Simulation summary

According to r2SCAN meta-GGA, hexagonal zinc sulfide has a volume per atom of 19.5 Å³ per atom. Experimentally, it has a volume of 19.81 Å³/atom (diffraction).
At the r2SCAN meta-GGA level, ReO3-type scandium fluoride shows a volume per atom of 16.4 Å³ per atom. Measurements on it find a volume of 16.15 Å³/atom (300 K, diffraction).
According to DFT (PBEsol), hcp magnesium has a volume per atom of 22.5 Å³ per atom. In the lab, Mg (P63/mmc) shows a volume of 23.24 Å³/atom (diffraction).
At the r2SCAN meta-GGA level, LiTaS2 (P-6m2) shows a volume per atom of 16.1 Å³ per atom.
At the DFT (PBE) level, BaMg₂Pt (Cmcm) shows a volume per atom of 27.1 Å³ per atom.
According to DFT (PBE), La₃In (Fm3̄m) has a volume per atom of 32.9 Å³ per atom. Experimentally, La3In (Pm-3m) has a volume of 32.88 Å³/atom (diffraction).
According to DFT (PBEsol), zincblende beryllium telluride (uniaxial [111] strain of -2%) has a volume per atom of 21.8 Å³ per atom.
According to DFT (PBEsol), AcNiSi₃ (I4̄m2) has a volume per atom of 17.6 Å³ per atom.
At the r²SCAN+rVV10 level, CuGaSiSe₄ (I4̄) shows a volume per atom of 22.3 Å³ per atom.
At the r2SCAN meta-GGA level, Mg2ZnAs2 (P3m1) shows a volume per atom of 20.0 Å³ per atom.
At the DFT (PBEsol) level, CaSTe₄ (Cmcm) shows a volume per atom of 34.0 Å³ per atom.
At the DFT (PBEsol) level, CdSe (cadmium selenide) (P6₃/mmc) shows a volume per atom of 22.7 Å³ per atom. Experimentally, CdSe (P63mc) has a volume of 28.05 Å³/atom (diffraction).
At the r²SCAN+rVV10 level, BaNb₂O₆ (barium metaniobate) (Pbam) shows a volume per atom of 13.7 Å³ per atom. In experiments on BaNb2O6 (P21/c), the volume is 13.86 Å³/atom (diffraction).
At the DFT (PBE) level, Mg₃Sn₃S₄Se₂ (P2/c) ((2+2) SL) shows a volume per atom of 22.8 Å³ per atom.
At the r²SCAN+rVV10 level, NaAg₂BiCl₆ (C2/m) shows a volume per atom of 25.1 Å³ per atom.
According to rev-vdW-DF2, MgNH (P4/nmm) has a volume per atom of 11.2 Å³ per atom. Experimentally, MgNH (P6/m) has a volume of 11.87 Å³/atom (300 K, diffraction).